| Compound | Space group | Case | Functional | Remark | Result |
|---|---|---|---|---|---|
| TlLuTe2 | R-3m | holes | HSE06+SOC | - | Seebeck coefficient (1e+18 cm⁻³ doping, 300 K) 276 uV/K; Seebeck coefficient (1e+19 cm⁻³ doping, 300 K) 109 uV/K; Seebeck coefficient (1e+20 cm⁻³ doping, 300 K) 31 uV/K |
| GeTaF7 | P21/m, no. 11 | - | r²SCAN+rVV10 | - | E_hull 5 meV per atom; atomization energy per atom 5.13 eV atom⁻¹; crystallographic density Dx 5.53 g/cc; spin-orbit-corrected formation energy per atom -3.058 eV atom⁻¹ |
| amorphous Si43H36N21 at 2.066 g/cm³ | - | - | r²SCAN+rVV10 | a learned potential made the glass | minimum thermal conductivity at 300 K (Cahill-Pohl model) 1.2 W/m·K; high-temperature limit of the Cahill-Pohl minimum thermal conductivity 1.5 W/m·K; longitudinal speed of sound 6.78 km/s; transverse elastic wave velocity 3.91 km/s |
| Ta4SeS | P4mm | - | r²SCAN+rVV10 | - | spin polarization P of the electric current (P < 0 for minority spin) 0.00 %; Fermi velocity (RMS average) 2.79 10⁵ m/s; lowest plasma frequency ωp along any direction 2.03 eV; resistivity × mean free path (ρλ) 22.3 10⁻¹⁶ Ω m²; ρλ along the best axis 18.4 10⁻¹⁶ Ω m²; ρ × λ (worst-case axis) 38.3 10⁻¹⁶ Ω m² |
| β-trisilicon tetranitride | P63/m, no. 176 | Si–P defect pair (Si_N–P_Si) | HSE06 | P_Si–Si_N(+2) can rearrange into a lower defect; the host may rearrange around P_Si–Si_N(+2); P_Si–Si_N can rearrange into a lower defect; shallow levels aren't counted | maximum stable charge 2 e |
| SrZnP | Pnma, no. 62 | - | r²SCAN | - | volume 24.4 Å³ per atom |
| ZnBe3Se4 | P-43m, no. 215 | - | G0W0 from r²SCAN (with r²SCAN's spin-orbit coupling added) | - | calculated min. direct gap (G0W0, incl. SOC) 4.08 eV; calculated Eg,dir − Eg (G0W0+SOC) 0.00 eV |
| Gd3O(CO3)3(OH) | P31c, no. 159 | - | PBEsol ΔSCF, scaled to measurement | - | est. first 4f-to-5d transition energy of Ce(III) in absorption 3.57 eV |
| Ca3Pd7Ge4 | C2/m, no. 12 | - | r²SCAN | - | interband ε2 at 3 eV 9.4; interband ε2 at 5 eV 5.1 |
| ordered Sc0.25Ga0.75N | Cm, no. 8 | Si replacing Ga (Si_Ga), 2a site (0.5, 0, 0.49), most favorable growth conditions for the defect | r²SCAN with HSE06 band edges | further charges may be stable | E_f(q = +1, EF = E_VBM) -2.54 eV; E_f(q = 0, EF = E_VBM) 0.83 eV |
| Li2PdO2 | Immm | Zn on Li's site | r²SCAN with HSE06 band edges | further charges may be stable | zero-phonon energy for hole capture at a centre of charge 0 2.18 eV; lattice relaxation energy for hole capture by the 0 charge state 0.84 eV; mean phonon energy Eph for capture of a hole by the 0 charge state 61 meV; lower-bound Huang-Rhys factor for capture of a hole by the defect with charge 0 13.7; classical barrier for nonradiative hole capture in charge state 0 0.54 eV; vertical emission energy for radiative hole capture by the 0 state 1.34 eV |
| Sr4NiO6 | R-3c, no. 167 | - | r²SCAN+U | - | max. polar LO freq. 552 1/cm |
| CdZn2S3 | Cc | neutral Zn vacancy, site 4a at 0.0 0.25 0.5, Zn-rich | r²SCAN | - | Δμ_tot 0.0 Bohr magnetons |
| PdCu2Sn4 | C2/m, no. 12 | - | r²SCAN | - | mean Pd-site bond distance (CN = 8) 2.751 Å |
| Cu3GeO2(PO4)2 | P21/m | - | r²SCAN | - | Cu 3d PDOS per atom integrated over occupied states 9.2; barycentre of the filled part of the Cu 3d band referenced to the valence band edge Ev -1.83 eV; Ge 4s PDOS per atom integrated over occupied states 0.5; barycentre of the filled part of the Ge 4s band referenced to the valence band edge Ev -8.99 eV; Ge 4p PDOS per atom integrated over occupied states 1.0; barycentre of the filled part of the Ge 4p band referenced to the valence band edge Ev -5.79 eV |
| Ba3La4O9 | R3, no. 146 | - | evGW0@r²SCAN | - | calculated electronic band gap 4.50 eV |